We ran hybrid DFT (HSE06) on MgWSe4 in No. 13 and found that its formation energy from the elements is -0.45 eV atom⁻¹.

When AgCuZnSiS4 in No. 82 is calculated with PET-OMAD-S (machine-learned potential) (remark: without LO-TO splitting), the highest optical phonon frequency at Γ is 488 cm⁻¹.

We ran DFT (r2SCAN) on HfAgAu in No. 107 and found that its unscreened Drude plasma energy is 3.32 eV, its minimum unscreened plasma energy over polarizations is 2.83 eV, its energy of the lowest plasmon mode is 11.24 eV, its solar absorptivity of the opaque material is 49 %, its luminous transmittance of a 10 nm thick film is 21 % and its spectral width of the hyperbolic regime is 0.00 eV.

When HfV2N in No. 65 (lattice parameters set to HfTi2N values) is calculated with mBEEF, the magnetic moment is 0.20 μ_B/atom.

When YCuSnS3 in No. 40 is calculated with DFT (r2SCAN) (remark: doubtful: it includes the strain energy of another functional's geometry), the formation energy from the elements is -1.22 eV atom⁻¹.

We ran DFT-PBEsol on MgCd2HgS4 in No. 121 (ε_biax = +1% in the (001) plane, all other strains zero) (remark: doubtful) and found that its average high-frequency dielectric constant is 6.345 and its long-wavelength index of refraction (isotropic average) is 2.519.

We ran DFT (r2SCAN) on Nd6PuO12 in No. 148 and found that its formation energy from the elements is -3.52 eV atom⁻¹.

We ran DFT (r2SCAN) on Ba8RhPd5 in No. 82 and found that its C11 is 50.9 GPa, its C12 is 16.7 GPa, its C13 is 15.7 GPa, its C33 is 49.4 GPa, its C44 is 8.6 GPa and its C66 is 9.9 GPa.

When Ba3(AsO4)2 (R-3m) is measured, the density is 5.612 g/cm³ (trigonal). We ran DFT (r2SCAN) on Ba3(AsO4)2 in No. 166 and found that its G-modulus is 36.3 GPa, its Young's modulus E is 94.3 GPa, its transverse contraction ratio is 0.30, its theoretical density is 5.57 g/cm3, its inverse volume compressibility is 77.1 GPa and its elastic anisotropy index Aᵁ is 0.30.

When SrZnO2 in No. 62 is calculated with hybrid DFT (HSE06), the bulk modulus calculated with the HSE06 hybrid functional is 100 GPa, the elastic shear modulus μ at the HSE06 level is 55 GPa and the HSE06 Young's modulus is 140 GPa.

In the lab, Co2Te3O8 (C2/c) shows a formation enthalpy of -1514 kJ/mol (powder, 298.15 K, acid-solution calorimetry in 5 N HCl). When Co2Te3O8 in C2/c is calculated with r²SCAN+U, the convex hull distance ΔE_hull is 0.0 meV/atom, the theoretical density is 5.46 g/cm3 and the ΔHf (incl. SOC) is -1.244 eV atom⁻¹.

When the ZnIn2SnAs4(101) surface in No. 121 (top layer half a plane of Zn, then As) is calculated with r²SCAN+rVV10, the surface energy γ is 0.89 J m-2.

When LiMgH3 in R3c is calculated with DFT (r2SCAN), the G-modulus is 35 GPa and the Young's modulus E is 83 GPa.

When Na4Y3PaSe8 in No. 166 is calculated with r²SCAN+rVV10, the unsigned on-site spin magnetic moment (Pa, w/ SOC) is 1.11 μB and the total spin magnetization with SOC is 0.00 μB per formula unit.

When Sc4Se5S in No. 12 is calculated with DFT (r2SCAN) (remark: without LO-TO splitting), the highest optical phonon frequency at Γ is 318 cm⁻¹.

When β-Mo2N is calculated with G₀W₀@r²SCAN, the G0W0 electron lifetime at 2 eV is 4.8 fs, the G0W0 electron inelastic scattering length at 2 eV is 1.5 nm, the G0W0 electron inelastic scattering length at 5 eV is 0.6 nm, the G0W0 hole lifetime at 2 eV is 8.2 fs and the hole λ_inel (2 eV, G₀W₀) is 2.6 nm.

When BaAs2P in No. 12 is calculated with r²SCAN+rVV10, the formation energy from the elements is -0.80 eV atom⁻¹.

We ran r²SCAN+rVV10 on Ag(100)/CoCr2O4(100) and found that its shortest film–substrate distance is 2.23 angstrom and its interface dipole barrier is -0.735 eV.

When KLiPdO2 in No. 12 is calculated with DFT (r2SCAN), the minimum optical phonon frequency ω_min at the Γ point (imaginary modes negative) is -37.04 cm⁻¹.

When p-type transport in SrSb2O4 in No. 12 is calculated with HSE06 + spin-orbit coupling, the Seebeck coefficient (1e+18 cm⁻³ doping, 900 K) is 728 μV/K, the Seebeck coefficient (1e+19 cm⁻³ doping, 900 K) is 530 μV/K, the Seebeck coefficient (1e+20 cm⁻³ doping, 900 K) is 334 μV/K and the Seebeck coefficient (1e+21 cm⁻³ doping, 900 K) is 158 μV/K.

We ran DFT (r2SCAN) on Fe5Al4 in No. 139 and found that its G-modulus is 62 GPa and its Young's modulus E is 161 GPa.

As measured, Co3TeO6 (R3) has a = 5.194, c = 13.824 Å (single crystal, 297 K, single-crystal X-ray diffraction). When Co3TeO6 in No. 146 is calculated with DFT-PBEsol (remark: not the ground state), the a is 5.120 angstrom and the unit-cell parameter c is 13.83 angstrom.

When FeHfTaO6 in No. 102 is calculated with r²SCAN+U, the asymptotic Curie temperature is -24 K.

We ran DFT (r2SCAN) on Si2N3H in No. 36 and found that its electron effective mass m* is 0.47 m_0.